Computed values

Compound & Symmetry & System & Functional & Remark & Result & expt. \\
\hline
Rb$_3$PrAc$_2$S$_6$ & C2/m & - & r2SCAN+rVV10 & 4f levels left out & calculated minimum direct band gap 2.98 eV; calculated energy gap including spin-orbit interaction 2.84 eV; calculated E$_g$^dir (with SOC) 2.94 eV & - \\
columbite-type calcium metaniobate & - & - & HSE06 & - & calculated minimum direct band gap 5.42 eV; calculated energy gap including spin-orbit interaction 5.33 eV & - \\
GeSe (germanium(II) selenide) & R$\bar{3}$m & - & HSE06 & - & calculated minimum direct band gap 0.24 eV & GeSe (orthorhombic layered, Pnma): smallest direct gap 1.21 eV (300 K, photoreflectance) \\
KNa$_2$AuO$_2$ & Pnnm & - & r2SCAN & - & calculated minimum direct band gap 2.61 eV; calculated energy gap including spin-orbit interaction 2.46 eV & - \\
Ho4RuBr5 & P42/nnm & - & HSE06 & 4f levels left out & calculated minimum direct band gap 0.87 eV & - \\
AgAlSiSe$_4$ & I$\bar{4}$ & - & r2SCAN+rVV10 & - & calculated minimum direct band gap 2.75 eV & - \\
langasite-type Sr$_3$Fe$_3$TaSi$_2$O$_{14}$ & - & - & HSE06 & - & calculated minimum direct band gap 4.36 eV; mass density 4.78 g cm⁻³; formation energy with respect to competing phases -1 meV per atom & - \\
CsNaNpCl$_6$ & P$\bar{3}$1c & - & r2SCAN+rVV10 & - & calculated minimum direct band gap 1.90 eV; calculated energy gap including spin-orbit interaction 1.65 eV & - \\
BaCuO$_2$Br & Cmcm & - & HSE06 & - & calculated minimum direct band gap 2.86 eV; calculated energy gap including spin-orbit interaction 2.64 eV & - \\
SrAgAs & P6$_3$/mmc & - & HSE06 & - & calculated minimum direct band gap 0.36 eV; calculated energy gap including spin-orbit interaction 0.29 eV; calculated E$_g$^dir (with SOC) 0.29 eV & - \\
RbAgCeCl$_6$ & P$\bar{3}$1c & - & HSE06 & - & calculated minimum direct band gap 2.09 eV; calculated energy gap including spin-orbit interaction 1.92 eV; calculated E$_g$^dir (with SOC) 1.93 eV & - \\
CdCl$_2$ (cadmium dichloride) & R$\bar{3}$m & on the r2SCAN+rVV10 structure & QSGW & - & calculated minimum direct band gap 7.09 eV & band gap 6.4 eV (single crystal, near-normal-incidence reflectance) \\
Rb$_2$Hg$_2$SnTe$_4$ & C2/m & - & HSE06 & - & calculated minimum direct band gap 1.21 eV; calculated energy gap including spin-orbit interaction 0.73 eV; calculated E$_g$^dir (with SOC) 1.16 eV & - \\
Gd2H4S & R-3m & - & HSE06 & - & calculated minimum direct band gap 2.22 eV & - \\
SmOBr (samarium oxide bromide) & P4/nmm & - & HSE06 & 4f levels left out & calculated minimum direct band gap 5.59 eV & - \\
Ca$_2$NdTaO$_6$ & P2$_1$ & - & r2SCAN & 4f levels left out & calculated minimum direct band gap 5.00 eV & - \\
Gd6RuCl10 & P-1 & - & HSE06 & - & calculated minimum direct band gap 0.73 eV & - \\
β-KrF2 & P42/mnm & - & r2SCAN+rVV10 & - & calculated minimum direct band gap 3.52 eV & - \\
Nd2AlO3N & I4mm & - & HSE06 & 4f levels left out & calculated minimum direct band gap 2.08 eV & - \\
Rb$_2$Np$_3$HfO$_{12}$ & R$\bar{3}$m & - & HSE06 & - & calculated minimum direct band gap 3.49 eV & - \\
Cs$_2$CuP & Cmcm & - & HSE06 & - & calculated minimum direct band gap 1.80 eV; calculated energy gap including spin-orbit interaction 1.58 eV & - \\
Cs$_3$KSnO$_4$ & P$\bar{1}$ & - & HSE06 & - & calculated minimum direct band gap 3.75 eV; calculated energy gap including spin-orbit interaction 3.74 eV & - \\
VSF$_3$ & P2$_1$/c & - & HSE06 & - & calculated minimum direct band gap 2.09 eV & - \\
TlAuI$_3$ & C2/m & - & HSE06 & - & calculated minimum direct band gap 1.00 eV; calculated energy gap including spin-orbit interaction 0.89 eV; calculated E$_g$^dir (with SOC) 0.98 eV & - \\